formula & method & magnetic order \\
\hline
Ba2FeSbS5 (Pnma, doubling the two longer axes, at 2 K, by neutron diffraction, on a powder) & experiment & antiferromagnetic \\
Mn2V2O7 (P-1, alpha, triclinic, 4 K) & experiment & antiferromagnetic \\
ScFe2 (P63/mmc, at 4.2 K, by magnetometry) & experiment & ferromagnetic \\